Simulation summary

DFT-PBEsol gives vanadium [Im-3m] (at p = 6 GPa) a DOS near EF (about ±0.2 eV) of 1.692 states/eV per atom, a mean Fermi speed of 4.190 10⁵ m/s, a G_VRH of 37.65 GPa, a polycrystalline Young's modulus (Hill) of 106.8 GPa, a c11 of 323.6 GPa and a c12 of 168.4 GPa. Experiment gives V (A2, Im-3m) at ambient pressure a shear modulus of 46.7 GPa. Experiment gives V (Im-3m) at ambient pressure a C11 of 228 GPa (single crystal) and a C12 of 119 GPa (single crystal, 300 K). Experiment gives V (bcc, Im-3m) at ambient pressure a Young's modulus of 131 GPa (average).
DFT-r2SCAN predicts that BaMg(OH)4 [P4/nmm] has a theoretical E_gap of 3.08 eV.
r²SCAN+rVV10 predicts that Y3H4Cl2 [P-3m1] has an atomic volume of 16.1 Å³/atom.
DFT-PBE predicts that YZrB4 [Pmmm] has a DOS near EF (about ±0.4 eV) of 0.215 states/eV per atom and a ΔE_mix vs. P6/mmm YB2 and P6/mmm ZrB2 of 16.31 meV per atom.
r²SCAN, of the electrons alone, at long wavelengths predicts that Sr4As2O [I4/mmm] has a linear birefringence of 0.091 and a refr. index of 2.590.
DFT-PBEsol predicts that α-GeTe [R3m] (at 3 GPa) has a c33 of 84.14 GPa, a c44 of 63.87 GPa, a νH of 0.210, a speed of sound (longitudinal, polycrystalline) of 4.225 km/s, a speed of sound (shear waves, polycrystal) of 2.560 km/s and a Debye temperature from elastic wave velocities of 289.1 K. When GeTe (R3m) at ambient pressure is measured, the Poisson's ratio is 0.27 (resonant ultrasound spectroscopy at room temperature), the transverse speed of sound is 1.8 km/s (polycrystal, resonant ultrasound spectroscopy) and the Debye temperature is 166 K (calorimetric, low-temperature limit). When GeTe (rhombohedral, R3m) at ambient pressure is measured, the longitudinal speed of sound is 3.384 km/s (ceramic, 300 K, ultrasonic flaw detector).
r²SCAN+rVV10 gives sodium aurate [C2/m] a ρ of 8.03 g cm⁻³ and a cohesive energy (E_coh) of 3.58 eV/atom.
DFT-r2SCAN gives half-Heusler LiMgSb a ρ of 3.48 g cm⁻³, an E_compound − E_competing phases of -85 meV per atom and a cohesive energy (E_coh) of 2.64 eV/atom.
DFT-HSE06 gives BaGe3P2S4 [P1] a theoretical smallest valence-to-conduction band separation at the same k-point of 2.09 eV.
DFT-PBE gives LuPd2Zn3 [P6/mmm] a net spin moment of 0.00 Bohr magnetons per atom.
r²SCAN+U gives AgCoF3 [Pnma] a maximum on-site magnetic moment of 2.64 Bohr magnetons, a volume magnetization μ0M of 0.00 T and a magnetic energy difference ΔE = E_other − EFM (lowest-energy other order) of -34.9 meV per magnetic atom.
optB88-vdW predicts that C15 CaAl2 [Fd-3m] has a theoretical E_gap of 0.00 eV.